Computed values

Compound; Symmetry; Theory; Result; measured
zinc-blende InP; F-43m; QSGW; calculated band gap 1.61 eV; band gap 1.42 eV (zincblende)
chalcopyrite copper gallium sulfide; I-42d; DFT-r2SCAN; energy separation ΔE to the next valence band 0.06 eV; -